First-principles data

1. Fm-3m Au(110) on Ima2 Sr2In2O5(100), fit 2: r2SCAN+rVV10 minimum atom–atom distance between film and substrate 2.02 angstrom
2. Cs6CaS4 in #186: r2SCAN+rVV10 convex hull distance ΔE_hull 3 meV/atom, cohesive energy per atom 3.24 eV/atom, crystal density 3.72 g/cm^3
3. Ca3MgSn in #63: r2SCAN meta-GGA intensity reflection coefficient at 450 nm 54 %, intensity reflection coefficient at 550 nm 57 %, intensity reflection coefficient at 633 nm 55 %, intensity reflection coefficient at 650 nm 55 %
4. CaAl2O4 in P21/m, O vacancy, site 2e at 0.64 0.25 0.07: r2SCAN with HSE06 band edges (remark: further charges may be stable) (1+/2+) level relative to the valence band maximum 3.59 eV, (1+/2+) level's depth below the conduction band minimum 3.29 eV, (0/1+) level relative to the valence band maximum 4.21 eV, (0/1+) level's depth below the conduction band minimum 2.67 eV
5. dolomite CaMg(CO3)2 in R-3, element: C: an NMR calculation (GIPAW in PBEsol) largest span of ¹³C's shielding 70.4 ppm
6. amorphous hafnium-silicon-nitrogen-oxygen (18.2 at.% Hf, 18.2 at.% Si, 18.2 at.% N and 45.5 at.% O), substitutional Pt impurity at the Si site (Pt_Si), average over sites: HSE06 hybrid DFT (remark: this method failed its lab check in oxides; a learned potential made the glass) (3−/2−) level relative to the valence band maximum 2.98 eV, (3−/2−) level's depth below the conduction band minimum 1.41 eV, (2−/0) level relative to the valence band maximum 1.97 eV, (2−/0) level's depth below the conduction band minimum 2.41 eV, (3−/1−) level relative to the valence band maximum 2.55 eV, (3−/1−) level's depth below the conduction band minimum 1.83 eV
7. amorphous Hf0.71Al0.19Zr0.1Ox: r2SCAN+rVV10 (remark: a learned potential made the glass) ⟨Z*⟩ of Al 3.00 e, ⟨Z*⟩ of Hf 4.92 e, ⟨Z*⟩ of O -2.40 e, ⟨Z*⟩ of Zr 4.99 e
8. Zr5Te4 in #87, at T = 600 K: r2SCAN meta-GGA (remark: metallic, and in good metals electrons carry most of the heat; by r2SCAN, their part is 8.9 W/(m K) at 300 K; the lattice part leaves out scattering by electrons, so may be too high) κ_L,a 2.1 W/(m K), phonon thermal conductivity along b 2.1 W/(m K), lattice part of the thermal conductivity along c 3.4 W/(m K)
9. B-Nb2O5 in C2/c, Cl on O's site, site 8f at 0.11 0.45 0.97: HSE06 hybrid DFT (remark: further charges may be stable) zero-phonon line energy E_ZPL for capture of a hole by the defect with charge 0 3.50 eV, lattice relaxation energy for hole capture by the 0 charge state 0.70 eV, ⟨ħω⟩ (h⁺ capture, initial q = 0) 86 meV, lower bound to the Huang-Rhys S factor for hole capture at a centre in charge state 0 8.2, classical nonradiative hole-trapping barrier (defect charge 0 before capture) 2.77 eV, emission peak energy for radiative hole capture in charge state 0 2.80 eV
10. W3Pd2 in #139, (110) plane strained biaxially by +3%: HSE06 hybrid DFT calculated electronic band gap 0.0 eV
11. Ag3Fe(AsO4)2 in #12: r2SCAN+U (remark: has imaginary modes) most negative vibrational frequency of the lattice -74 cm^-1, highest phonon frequency ω_max 878 cm^-1, maximum ω_LO(Γ) 876 cm^-1
12. Y3Ni6Ga2 in #229: r2SCAN meta-GGA r2SCAN superconducting coherence length in the clean limit 695 nm, London magnetic penetration depth of the defect-free crystal from r2SCAN 109 nm, twice the first moment of the Eliashberg function α²F(ω) in r2SCAN 118 meV², ω_log (r2SCAN) 15.6 meV, superconducting thermodynamic critical field B_c at T = 0 K 3 mT
13. La6InSb2Te3 in C2/m: r2SCAN+rVV10 La 5d PDOS at E_F (states/eV/La atom) 0.51, La 4f PDOS at E_F (states/eV/La atom) 0.079, In 5s PDOS at E_F (states/eV/In atom) 0.002, In 5p PDOS at E_F (states/eV/In atom) 0.56, Sb 5s PDOS at E_F (states/eV/Sb atom) 0.001, Sb 5p PDOS at E_F (states/eV/Sb atom) 0.070
14. PtAlO2 in R-3m: r2SCAN meta-GGA Pt 5d PDOS at E_F (states/eV/Pt atom) 0.43, Al 3p PDOS at E_F (states/eV/Al atom) 0.002, O 2p PDOS at E_F (states/eV/O atom) 0.008
15. Ba2SnS3F2 in #62: r2SCAN meta-GGA effective mass of electrons 1.20 m0
16. Ba2SnSe2S2 in #11, mobile electrons: r2SCAN with spin–orbit coupling maximum power factor per unit relaxation time (PF/τ) for Seebeck magnitudes ≥ 100 μV/K at room temperature 3.4 ×10¹⁰ W/(m K² s)
17. LaBi3S6 in #11, mobile holes (h⁺): r2SCAN with spin–orbit coupling (remark: The undoped crystal's own electrons and holes change the coefficient by 10 μV/K or more up to 10¹⁸ per cm³ at 900 K, and the second set's often at heavier doping and lower temperature too. Those values hang on the gap, and on giving electrons and holes the same relaxation time. r2SCAN usually makes a gap too narrow. HSE06 gives these bands a gap of 1.32 eV) 900 K Seebeck coefficient when doped to 1e+18 carriers per cubic centimeter 417 uV/K, 900 K Seebeck coefficient when doped to 1e+19 carriers per cubic centimeter 513 uV/K, 900 K Seebeck coefficient when doped to 1e+20 carriers per cubic centimeter 321 uV/K, 900 K Seebeck coefficient when doped to 1e+21 carriers per cubic centimeter 130 uV/K
18. Na4AlNH4 in #156: r2SCAN+rVV10 average volume per atom 12 Å³/atom
19. GaB2P3 in #156, (0001) plane strained biaxially by +0.8%: TM (remark: doubtful: the gap is so narrow that the bands may be crossed or inverted) calculated minimum direct energy gap 1.260 eV
20. Bi2Te3 in #167: r2SCAN+rVV10 shifted to the HSE06 gap calculated blueshift of the absorption onset from the bandgap 0.33 eV, direct absorption onset at α = 10 μm⁻¹ 1.54 eV, direct contribution to the absorption coefficient at 589 nm 88 per μm, maximum theoretical PV efficiency for a 0.5-micrometer-thick absorber (direct absorption only) 20.6 %
21. CuMn2Br6 in #72: r2SCAN+U+rVV10 Cu–Br nearest-neighbor distance 2.39 angstrom, Mn–Br nearest-neighbor distance 2.51 angstrom
22. ThNAt in P4/nmm: r2SCAN with spin–orbit coupling magnitude of the valence-band spin splitting 0.00 meV, valence-band spin-splitting coefficient α 0.00 eV Å, SOC-induced conduction-band spin splitting 0.00 meV, conduction-band spin-splitting coefficient α 0.00 eV Å
23. SO3 in #14, mobile holes (h⁺): r2SCAN with spin–orbit coupling 600 K Seebeck coefficient when doped to 1e+18 carriers per cubic centimeter 783 uV/K, 600 K Seebeck coefficient when doped to 1e+19 carriers per cubic centimeter 584 uV/K, 600 K Seebeck coefficient when doped to 1e+20 carriers per cubic centimeter 387 uV/K, 600 K Seebeck coefficient when doped to 1e+21 carriers per cubic centimeter 197 uV/K
24. SrLaAu2 in #123: r2SCAN meta-GGA electric field gradient (EFG) V_zz at strontium nuclei -1.56 ×10²¹ V/m², asymmetry parameter η of the Sr EFG tensor 0.00, Sr NQCC (absolute value) 11.5 MHz, highest Sr NQR frequency 1.92 MHz, asymmetry parameter η of the La EFG tensor 0.00
25. TiIrCoSi in #216, (110) slab, t_film = 10.4 Å: DFT-LDA (remark: not the ground state) DOS near E_F (about ±0.2 eV) 0.682 states/eV per atom, spin polarization near E_F 11.65 %, maximum site-projected spin moment 1.051 μB
26. marcasite-type FeSe2 in #58: OFR2 bulk modulus B 134 GPa; vs measured: bulk modulus = 121.6 GPa (marcasite type (ferroselite), single crystal, 298 K, second-order Birch-Murnaghan fit to 46 GPa, X-ray diffraction under pressure)
27. B2 MnZn in #221: r2SCAN meta-GGA average volume per atom 14 Å³/atom; vs measured: volume = 14.47 Å³/atom (diffraction)
28. Al2BiAs in #122, at T = 600 K: r2SCAN+rVV10 κ_L along a in a single 100 nm grain 3.7 W/(m K), grain-interior phonon thermal conductivity parallel to b at 100 nm grain size 3.7 W/(m K), κ_L ∥ c (within one 100 nm grain) 3.2 W/(m K)
29. HoGa3 in P63/mmc: r2SCAN meta-GGA Ho 5d PDOS at E_F (states/eV/Ho atom) 0.31, Ga 4s PDOS at E_F (states/eV/Ga atom) 0.067, Ga 4p PDOS at E_F (states/eV/Ga atom) 0.18
30. KGaSnSeS3 in #1: DFT-LDA VRH shear modulus G 11.67 GPa, Hill Young's modulus E_H 29.23 GPa, Poisson's ratio (Voigt–Reuss–Hill average) 0.252, aggregate compressional wave velocity V_P 3.123 km/s, transverse elastic wave velocity in the polycrystal 1.798 km/s
31. Ti10PdSb5 in #97: r2SCAN meta-GGA interband imaginary permittivity ε″ at 0.5 eV 74, interband imaginary permittivity ε″ at 0.75 eV 55, interband imaginary permittivity ε″ at 1 eV 40, interband imaginary permittivity ε″ at 1.25 eV 31, interband imaginary permittivity ε″ at 1.5 eV 21, interband imaginary permittivity ε″ at 2 eV 13
32. CuAlGeS4 in #82: r2SCAN meta-GGA largest linear electro-optic coefficient 2.42 pm/V, maximum electro-optic figure of merit n³r 40.8 pm/V, highest n³r normalized by the relative permittivity in the field direction 4.60 pm/V